formula & method & unit cell volume \\
\hline
K2LiAlF6 (cubic elpasolite, Fm-3m, 40 atoms per cell, high-pressure form) & experiment & 486.5 Å³, or 12.16 Å³ per atom \\
Cr2CuS4 (Fd-3m, 56 atoms per cell, diffraction) & experiment & 947 Å³, or 16.91 Å³ per atom \\
K2Li4UO6 (P-3m1, 13 atoms per cell, diffraction) & experiment & 177.3 Å³, or 13.64 Å³ per atom \\
C4H8Cl3MoO2 (P-1, Z = 2, 100 K, diffraction) & experiment & 435.3 Å³, or 12.09 Å³ per atom \\
CsCuO (Cmcm, 12 atoms per cell, diffraction) & experiment & 307.2 Å³, or 25.60 Å³ per atom \\
GdInCu2 (Fm-3m, 16 atoms per cell, diffraction) & experiment & 293.2 Å³, or 18.32 Å³ per atom \\
ReSi2 (C11b, I4/mmm, 6 atoms per cell) & experiment & 75.49 Å³, or 12.58 Å³ per atom \\
ZnSe (B3, F-43m, 8 atoms per cell) & experiment & 181.6 Å³, or 22.70 Å³ per atom \\
VCo2Si (Fm-3m, 16 atoms per cell, polycrystal, 295 K, X-ray diffraction) & experiment & 180.4 Å³, or 11.27 Å³ per atom \\
Mn3Si2Te6 (P-31c, Z = 2) & experiment & 609.9 Å³, or 27.72 Å³ per atom \\
CsNdTe2 (R-3m, hexagonal axes, Z = 3, diffraction) & experiment & 489.3 Å³, or 40.78 Å³ per atom \\
LiPd2Sn (cubic, Fm-3m, Z = 4, X-ray diffraction) & experiment & 245.3 Å³, or 15.33 Å³ per atom \\
Co3O4 (Fd-3m, 56 atoms per cell, powder X-ray diffraction) & experiment & 529.3 Å³, or 9.45 Å³ per atom \\
Os (hexagonal, P63/mmc, 2 atoms per cell) & experiment & 27.88 Å³, or 13.94 Å³ per atom \\
LaCuSb2 (P4/nmm, Z = 2, 295 K, powder XRD with Si standard) & experiment & 197.8 Å³, or 24.72 Å³ per atom \\
La4Mg5Ge6 (Cmc21, Z = 4, 296 K, diffraction) & experiment & 1466 Å³, or 24.43 Å³ per atom \\
Th2Ni17 (P63/mmc, 38 atoms per cell, diffraction) & experiment & 493.9 Å³, or 13.00 Å³ per atom \\
Na2Ga6Te10 (filled beta-Mn type, Na2Ga6Te10 type, R32, hexagonal axes, Z = 6, 295 K, hexagonal setting, powder XRD Rietveld refinement) & experiment & 3292 Å³, or 30.48 Å³ per atom \\
YbSn3 (Pm-3m, Z = 1, experimental value quoted from Iandelli and Palenzona) & experiment & 102.6 Å³, or 25.64 Å³ per atom \\
RbH (rock-salt, Fm-3m, 8 atoms per cell) & experiment & 221.7 Å³, or 27.71 Å³ per atom \\
Ce2Ga9CoGe2 (P4/nmm, 28 atoms per cell, 173 K, diffraction) & experiment & 533 Å³, or 19.04 Å³ per atom \\
NaVSe2 (type II, NaCrS2 type, R-3m, hexagonal axes, 12 atoms per cell, 300 K, X-ray diffraction) & experiment & 249.3 Å³, or 20.78 Å³ per atom \\
C12H23NO6 (P1, Z = 1, 170 K, diffraction) & experiment & 371.6 Å³, or 8.85 Å³ per atom \\
C9H11Br2HgS (P-1, 48 atoms per cell, 293 K, diffraction) & experiment & 606.8 Å³, or 12.64 Å³ per atom \\